DFT results

WNbSi4 [C2/m], Re substituting for Nb, 1 in 6
functional: DFT-PBE
lattice parameter a: 8.618 Å
cell length b: 3.251 Å
lattice constant c: 6.498 Å
avg. dopant–NN distance (10 neighbors): 2.653 Å
ΔV/V (per-atom volumes): -1.088 %

tetragonal Li2CaGeO4 [I-42m, no. 121]
functional: DFT-PBEsol
lattice parameter a: 5.120 Å
lattice constant c: 6.569 Å
calculated density: 3.676 g/cm3
average nearest-neighbor distance: 1.892 Å
d_min(O–first shell): 1.772 Å
longest O–X distance (X = first-shell neighbor): 1.955 Å
experimental value: a = 5.141, c = 6.595 Å

monoclinic K3SbO4 [P2/c, no. 13]
functional: DFT-PBEsol
lattice parameter a: 6.530 Å
cell length b: 7.349 Å
lattice constant c: 5.691 Å

hexagonal W2CSi [P-6m2, no. 187]
functional: DFT-PBEsol
lattice parameter a: 2.970 Å
lattice constant c: 6.500 Å
calculated density: 13.64 g/cm3
average nearest-neighbor distance: 2.288 Å

fluorite-type BaCl2, at p = 6 GPa
functional: DFT-PBEsol
lattice parameter a: 6.934 Å
calculated density: 4.148 g/cm3
average nearest-neighbor distance: 3.003 Å
d_min(Cl–first shell): 3.003 Å
longest Cl–X distance (X = first-shell neighbor): 3.003 Å
relative change in volume ΔV/V0: -12.23 %
experimental value: BaCl2 (Pnma) at ambient pressure: density = 3.856 g/cm³ (listed as specific gravity); BaCl2 (fluorite, Fm-3m) at ambient pressure: a = 7.311 Å

zinc-blende GaP [F-43m, no. 216]
functional: DFT-PBEsol
lattice parameter a: 5.439 Å
calculated density: 4.157 g/cm3
average nearest-neighbor distance: 2.355 Å
d_min(P–first shell): 2.355 Å
longest P–X distance (X = first-shell neighbor): 2.355 Å
experimental value: a = 5.448 Å (zincblende, X-ray powder diffraction), density = 4130 kg/m³, or 4.13 g/cm³ (cubic -43m)

rock-salt SrS [Fm-3m], at 8 GPa
functional: DFT-PBEsol
lattice parameter a: 5.749 Å
calculated density: 4.185 g/cm3
average nearest-neighbor distance: 2.874 Å
d_min(Sr–first shell): 2.874 Å
longest Sr–X distance (X = first-shell neighbor): 2.874 Å
relative change in volume ΔV/V0: -11.01 %
experimental value: SrS (Fm-3m) at ambient pressure: a = 6.019 Å, density = 3.643 g/cm³

cubic CsRbSnCl6 [F-43m, no. 216]
functional: DFT-PBEsol
lattice parameter a: 10.22 Å

rhombohedral CaCd [R-3m, no. 166]
functional: DFT-PBEsol
lattice parameter a: 5.333 Å
lattice constant c: 6.528 Å
calculated density: 4.726 g/cm3
average nearest-neighbor distance: 3.264 Å
mean bond length at the Cd site for 8-fold coordination: 3.265 Å

rock-salt BaS [Fm-3m]
functional: DFT-PBEsol
lattice parameter a: 6.331 Å
calculated density: 4.434 g/cm3
average nearest-neighbor distance: 3.166 Å
d_min(Ba–first shell): 3.166 Å
longest Ba–X distance (X = first-shell neighbor): 3.166 Å
experimental value: a = 6.384 Å, density = 4.25 g/cm³

zinc-blende BeS [F-43m], +1.5% uniaxial strain along [111]
functional: DFT-PBEsol
lattice parameter a: 4.853 Å
calculated density: 2.387 g/cm3
average nearest-neighbor distance: 2.097 Å
d_min(S–first shell): 2.097 Å
longest S–X distance (X = first-shell neighbor): 2.115 Å
mean transverse strain ε_trans: -0.240 %
experimental value: unstrained BeS (cubic, F-43m): density = 2.36 g/cm³ (298 K); unstrained BeS (zincblende, F-43m): a = 4.85 Å (298 K)

hexagonal IrCu [P-6m2, no. 187]
functional: DFT-PBEsol
lattice parameter a: 2.653 Å
lattice constant c: 4.270 Å
calculated density: 16.32 g/cm3
average nearest-neighbor distance: 2.628 Å

hexagonal Ti2MoCN2 [P-6m2, no. 187], O on the N site, 1/8 substitution
functional: DFT-PBEsol
lattice parameter a: 2.882 Å
lattice constant c: 8.290 Å
avg. dopant–NN distance (6 neighbors): 2.203 Å
ΔV/V (per-atom volumes): 0.248 %

InGaN2 [R3m], +3.6% uniaxial strain along [0001]
functional: DFT-PBEsol
lattice parameter a: 3.324 Å
lattice constant c: 17.14 Å
calculated density: 6.454 g/cm3
average nearest-neighbor distance: 2.013 Å
d_min(In–first shell): 2.121 Å
longest In–X distance (X = first-shell neighbor): 2.212 Å

marcasite-type RuAs2 [Pnnm, no. 58], at p = 4 GPa
functional: DFT-PBEsol
lattice parameter a: 5.404 Å
cell length b: 6.137 Å
lattice constant c: 2.939 Å
calculated density: 8.548 g/cm3
average nearest-neighbor distance: 2.419 Å
d_min(As–first shell): 2.419 Å
experimental value: RuAs2 (Pnnm): a = 5.428, b = 6.183, c = 2.969 Å (diffraction, on the paper's own axes); RuAs2 (marcasite, Pnnm) at ambient pressure: density = 8.25 g/cm³ (from X-ray cell)

rhombohedral ZnGeN2 [R-3m, no. 166], -1% isotropic strain within the (0001) plane
functional: DFT-PBEsol
lattice parameter a: 2.925 Å
lattice constant c: 15.12 Å
calculated density: 7.382 g/cm3
average nearest-neighbor distance: 2.065 Å
d_min(Ge–first shell): 2.020 Å
longest Ge–X distance (X = first-shell neighbor): 2.020 Å

VMo2Si6 [Fmmm], +3% biaxial strain in the (100) plane
functional: DFT-PBE
lattice parameter a: 4.479 Å
cell length b: 8.091 Å
lattice constant c: 13.95 Å
calculated density: 5.404 g/cm3
average nearest-neighbor distance: 2.604 Å
d_min(V–first shell): 2.605 Å

ScAlN2 [R3m], -0.8% uniaxial strain along [1-100]
functional: DFT-PBEsol
lattice parameter a: 3.232 Å
lattice constant c: 16.20 Å
calculated density: 3.378 g/cm3
average nearest-neighbor distance: 1.945 Å
d_min(Al–first shell): 1.895 Å
longest Al–X distance (X = first-shell neighbor): 1.967 Å

orthorhombic PbSi2C3 [Imm2, no. 44], Ge on the Si site, 1/10 substitution
functional: DFT-PBE
lattice parameter a: 3.285 Å
cell length b: 9.938 Å
lattice constant c: 4.719 Å
avg. dopant–NN distance (4 neighbors): 2.002 Å
ΔV/V (per-atom volumes): 1.046 %

tetragonal OsO2 [P42/mnm, no. 136]
functional: DFT-PBEsol
lattice parameter a: 4.472 Å
lattice constant c: 3.192 Å
calculated density: 11.56 g/cm3
average nearest-neighbor distance: 1.953 Å
experimental value: a = 4.51, c = 3.19 Å (tetragonal), density = 11.4 g/cm³ (tetragonal, 298 K)

orthorhombic TiNbS4 [Cmmm, no. 65]
functional: DFT-PBEsol
lattice parameter a: 8.313 Å
cell length b: 8.426 Å
lattice constant c: 3.319 Å

hcp Ti
functional: DFT-PBEsol
lattice parameter a: 2.902 Å
lattice constant c: 4.586 Å
calculated density: 4.753 g/cm3
average nearest-neighbor distance: 2.840 Å
experimental value: a = 2.95, c = 4.7 Å (hcp (A3)), density = 4.506 g/cm³ (α, hcp, 293 K)

InAlPAs [Pmm2]
functional: DFT-PBEsol
lattice parameter a: 4.066 Å
cell length b: 4.091 Å
lattice constant c: 5.768 Å

GaAl2N3 [P3m1]
functional: DFT-PBEsol
lattice parameter a: 3.125 Å
lattice constant c: 7.654 Å
calculated density: 4.250 g/cm3
average nearest-neighbor distance: 1.901 Å
d_min(Al–first shell): 1.887 Å
longest Al–X distance (X = first-shell neighbor): 1.907 Å

rhombohedral InGaZnO4 [R3m, no. 160]
functional: DFT-PBEsol
lattice parameter a: 3.318 Å
lattice constant c: 25.80 Å
calculated density: 6.359 g/cm3
average nearest-neighbor distance: 1.985 Å
shortest interatomic distance: 1.915 Å
experimental value: InGaZnO4 (amorphous): density = 5.9 g/cm³ (film, X-ray reflectivity)

β-Li3N [P63/mmc], +1.5% uniaxial strain along [1-100]
functional: DFT-PBEsol
lattice parameter a: 3.558 Å
lattice constant c: 6.264 Å
calculated density: 1.702 g/cm3
average nearest-neighbor distance: 2.040 Å
d_min(N–first shell): 2.037 Å
longest N–X distance (X = first-shell neighbor): 2.367 Å
experimental value: unstrained Li3N (P6/mmm): density = 1.3 g/cm³; unstrained Li3N (P63/mmc): a = 3.552, c = 6.31 Å (experimental value quoted from Beister et al. 1988)

Bi2Sb2SeTe5, isolated sheet
functional: DFT-r2SCAN
lattice parameter a: 4.305 Å
cell length b: 7.463 Å
thickness between the outermost atoms: 7.485 Å

tetragonal IrO2 [P42/mnm, no. 136], -3% isotropic strain within the (001) plane
functional: DFT-PBE
lattice parameter a: 4.404 Å
lattice constant c: 3.249 Å
calculated density: 11.82 g/cm3
average nearest-neighbor distance: 1.942 Å
d_min(Ir–first shell): 1.942 Å
longest Ir–X distance (X = first-shell neighbor): 2.003 Å
experimental value: unstrained IrO2 (P42/mnm): density = 11.7 g/cm³; unstrained IrO2 (rutile, P42/mnm): a = 4.49, c = 3.14 Å

monoclinic ordered In0.375Al0.625Sb [Pm, no. 6], As on the Sb site (site 4 of 8), 1/16 substitution
functional: DFT-PBEsol
lattice parameter a: 7.681 Å
cell length b: 4.434 Å
lattice constant c: 14.69 Å
avg. dopant–NN distance (4 neighbors): 2.566 Å
ΔV/V (per-atom volumes): -1.429 %

WVS4 [P-6m2], -0.5% biaxial strain in the (0001) plane
functional: PBE+D3(BJ)
lattice parameter a: 3.133 Å
lattice constant c: 11.88 Å
calculated density: 5.972 g/cm3
average nearest-neighbor distance: 2.370 Å
d_min(S–first shell): 2.339 Å
longest S–X distance (X = first-shell neighbor): 2.402 Å

CrB-type CaSi, +1.6% isotropic strain within the (001) plane
functional: DFT-PBEsol
lattice parameter a: 4.546 Å
cell length b: 10.82 Å
lattice constant c: 3.837 Å
calculated density: 2.398 g/cm3
average nearest-neighbor distance: 2.750 Å
d_min(Ca–first shell): 3.070 Å
experimental value: CaSi (Cmcm): a = 4.59, b = 10.795, c = 3.91 Å (diffraction, on the paper's own axes); unstrained CaSi (Cmcm): density = 2.39 g/cm³

wurtzite GeC [P63mc]
functional: DFT-PBEsol
lattice parameter a: 3.228 Å
lattice constant c: 5.311 Å
calculated density: 5.863 g/cm3
average nearest-neighbor distance: 1.979 Å
d_min(C–first shell): 1.979 Å
longest C–X distance (X = first-shell neighbor): 1.990 Å